Simulation summary

orthorhombic In7AlSb8 [Amm2, orthorhombic] was studied in r²SCAN0, where its V/N equals 33.6 Å^3/atom.
Within N12, cubic Zr3AlC [Pm-3m, cubic] is found to have a V/N of 17.9 Å^3/atom.
monoclinic Ba2NpCl8 [C2/m, monoclinic] was studied in r²SCAN+rVV10, where its V/N equals 26.9 Å^3/atom.
Within r²SCAN+rVV10, monoclinic PdCrTe4 [P2/m, monoclinic] is found to have a V/N of 25.6 Å^3/atom.
Within r²SCAN+U+rVV10, monoclinic CsNiVBr6 [C2, monoclinic] is found to have a V/N of 33.9 Å^3/atom.
Na2MgCd3Al2Te8 [P-4] was studied in HSE06, where its V/N equals 34.7 Å^3/atom.
Within r²SCAN, cubic beryllium oxide [F-43m, cubic] is found to have a V/N of 6.8 Å^3/atom. Measurements on BeO (P63mc) find a volume of 6.90 Å³/atom (diffraction).
Within r²SCAN, SrAgAs [P63/mmc] is found to have a V/N of 24.9 Å^3/atom. In experiments on it, the volume is 24.55 Å³/atom (diffraction).